DFT results

## BaCuScTe3 (Cmcm)
r2SCAN+rVV10 results
heat of formation: -1.37 eV/atom

## tetragonal barium carbonate (BaCO$_3$) (P-42$_1$m, No. 113)
HSE06 results
heat of formation: -2.26 eV/atom
experimental value: BaCO3 (witherite, Pnma): formation enthalpy -2.527 eV/atom (298 K)

## monoclinic LiCdBS$_3$ (Cc, No. 9)
r2SCAN results
heat of formation: -0.84 eV/atom

## tetragonal ZrCdIn$_2$ (I4/mmm, No. 139)
r2SCAN results
heat of formation: -0.29 eV/atom

## orthorhombic KBa$_3$SnSb (Pmc2$_1$, No. 26)
r2SCAN+rVV10 results
heat of formation: -0.87 eV/atom

## orthorhombic BaIrB (Cmce, No. 64)
r2SCAN results
heat of formation: -0.38 eV/atom

## LiGe2BrCl2 (P-3m1)
r2SCAN+D4 results
heat of formation: -1.04 eV/atom

## Ta2NbN5 (Cmcm)
r2SCAN results
heat of formation: -1.20 eV/atom

## orthorhombic SiSe2 (Ibam)
r2SCAN+rVV10 results
heat of formation: -0.49 eV/atom
experimental value: formation enthalpy -180 kJ/mol (298 K, thermochemical tables)

## orthorhombic Cr$_2$SeS$_2$ (Immm, No. 71)
r2SCAN+rVV10 results
heat of formation: -0.89 eV/atom

## monoclinic Zr$_2$Cu$_7$ (C2/m, No. 12)
r2SCAN results
heat of formation: -0.17 eV/atom

## trigonal Co$_2$IrAl$_3$ (P-3m1, No. 164)
LDA results
heat of formation: -0.74 eV/atom

## rhombohedral VWCS (R3m, No. 160)
PBEsol results
heat of formation: -0.43 eV/atom

## monoclinic ScUO$_4$ (P2$_1$/c, No. 14)
r2SCAN results
heat of formation: -3.67 eV/atom

## hexagonal Li$_5$Si (P6/mmm, No. 191)
r2SCAN results
heat of formation: -0.17 eV/atom

## cubic GeC$_7$ (P-43m, No. 215)
PET-OMAD-S (machine-learned potential) results
heat of formation: 0.67 eV/atom

## monoclinic cesium niobate (CsNbO$_3$) (C2/m, No. 12)
r2SCAN results
heat of formation: -2.70 eV/atom

## hexagonal TiZr$_2$NbN$_4$ (P-6m2, No. 187)
PET-MAD-S 1.6 (machine-learned potential) results
heat of formation: -1.77 eV/atom

## Li7Co3O8(O2) (C2/m)
r2SCAN+U results
heat of formation: -1.60 eV/atom

## cubic ScHf$_3$C$_4$ (Pm-3m, No. 221)
r2SCAN results
heat of formation: -0.91 eV/atom

## hexagonal Sc$_2$Zr$_{12}$Ni$_{10}$Cu$_{41}$ (P-6, No. 174)
r2SCAN results
heat of formation: -0.22 eV/atom

## Co3InSnS2 (R-3m)
r2SCAN results
heat of formation: -0.33 eV/atom

## SrGa2Te4 (I422)
HSE06 results
heat of formation: -0.88 eV/atom

## BN (P-6m2)
rev-vdW-DF2 results
heat of formation: -1.35 eV/atom
experimental value: BN (phase not stated): formation enthalpy -254.1 kJ/mol (298 K)

## CuPt-ordered In$_2$PAs (R3m, No. 160)
PBE results
heat of formation: -0.24 eV/atom

## rhombohedral lead sesquioxide (Pb$_2$O$_3$) (R3c, No. 161)
optB86b-vdW results
heat of formation: -1.05 eV/atom
experimental value: Pb2O3 (P21/c): formation enthalpy -491.7 kJ/mol (298 K)

## Fe8Ga2C (Cmmm)
r2SCAN results
heat of formation: 0.01 eV/atom

## monoclinic AuSeBr (P2$_1$/m, No. 11)
HSE06+D3 results
heat of formation: -0.05 eV/atom

## Al2CTe (R3m)
PBEsol results
heat of formation: 0.08 eV/atom

## monoclinic Pt$_2$GeSi (Pm, No. 6)
PET-OMat-S (machine-learned potential) results
heat of formation: -0.56 eV/atom

## KTl2Bi (Fm-3m)
r2SCAN+rVV10 results
heat of formation: -0.24 eV/atom

## monoclinic Li$_5$Sc$_2$TaO$_8$ (C2, No. 5)
r2SCAN results
heat of formation: -2.97 eV/atom